formula; symmetry; case; functional; remark; result; measured
orthorhombic SrCuZrS3; Cmcm; -; r2SCAN; -; "worst-axis ρ_0λ 510 ×10⁻¹⁶ Ω m²; degree of spin polarization of the current 4 %"; -
tetragonal bismuth orthotantalate; I4_1/a; -; r2SCAN; -; "electron occupation of the 2p subshell per oxygen atom 4.9; O 2p-band center vs. VBM (occupied states) -2.89 eV"; -
full-Heusler Co2FeAl; -; -; LDA; -; "D(E) averaged from about 0.4 eV below to about 0.4 eV above E_F 0.703 states/eV per atom; spin polarisation in the vicinity of the Fermi level -35.91 %; maximum atom-resolved spin moment 2.596 μ_B"; CoFe0.5Al0.5 (Pm-3m): ordered moment = 2.68 μB (film, 10 nm, for Fe, 300 K, XMCD sum rules)
monoclinic Tl2YBiS4; P2/m; -; r2SCAN+rVV10 shifted to the HSE06 gap; -; "calculated blueshift of the absorption onset from the bandgap 0.60 eV; threshold energy for direct absorption of 10 per micrometer 2.64 eV; direct absorption coefficient at 589 nm 2.9 per μm; ideal solar cell efficiency for a 0.5 μm thick absorber with direct absorption only 16.2 %"; -
tetragonal Ba2NdCu3O6; P4/mmm; -; r2SCAN+U; -; "electron occupation of the 5p subshell per barium atom 5.9; Ba 5p-band center vs. VBM (occupied states) -11.42 eV; electron occupation of the 5d subshell per neodymium atom 1.3; Nd 5d-band center vs. VBM (occupied states) -3.46 eV; electron occupation of the 3d subshell per copper atom 9.4; Cu 3d-band center vs. VBM (occupied states) -3.49 eV"; -
trigonal K2Fe2Si2O7; P-31m; -; PBE+U; -; "a-axis length 5.188 Å; unit-cell edge length c 6.731 Å"; -
hexagonal YPt2Sn(0001) surface; P6_3/mmc; terminated by half a plane of Pt over Sn; r2SCAN; -; work function 4.49 eV; -
CoGeS; P21/c; -; r2SCAN; -; "electron effective mass in a direction tilted 9 degrees from the perpendicular to the ab plane 1.5 mₑ; electron effective mass in a direction tilted 9 degrees from the a axis 3.1 mₑ; electron effective mass along [010] 3.4 mₑ"; -
Ni3Sn4(001) on a Si(100) substrate; -; -; r2SCAN+rVV10; this method failed a lab check: work of separation; W_sep 2.27 J m⁻²; -
BaHfSe2S; P4/mmm; -; r2SCAN+rVV10; -; V/N 26.9 A^3/atom; -
hexagonal zinc telluride; P6_3mc; -; r2SCAN; -; calculated minimum direct band gap 1.801 eV; ZnTe (zinc blende, F-43m): band gap = 2.25 eV
Ta2NiSe7; C2/m; -; HSE06 with spin–orbit coupling; -; "300 K undoped thermopower along the axis of third-highest σ 16 μV/K; 600 K undoped thermopower along the axis of third-highest σ 45 μV/K; 900 K undoped thermopower along the axis of third-highest σ 69 μV/K"; -
orthorhombic Ti4W2Ge5; Ibam; -; r2SCAN; -; Fermi-level DOS including spin-orbit effects 0.48 per eV per atom; -
MoP(0001) on a SrBi2Ta2O9(110) substrate; -; -; r2SCAN+rVV10; -; "shortest interfacial contact distance 1.96 Å; potential step due to the interface dipole -0.33 eV"; -
ZnCdSe (Zn fraction 0.5625)–Zn0.4375Cd0.0625Mg0.5Se heterointerface on a (001) Zn0.625Cd0.375Se substrate; -; -; HSE06 with spin–orbit coupling; -; "CBO (Zn0.4375Cd0.0625Mg0.5Se − Zn0.5625Cd0.4375Se) 0.541 eV; VBO (Zn0.5625Cd0.4375Se − Zn0.4375Cd0.0625Mg0.5Se) 0.435 eV; calculated E_g(Zn0.5625Cd0.4375Se) 1.80 eV; calculated E_g(Zn0.4375Cd0.0625Mg0.5Se) 2.77 eV"; -
trigonal PtAg2; P-3m1; -; r2SCAN; -; g(E_F) 0.35 per eV per atom; -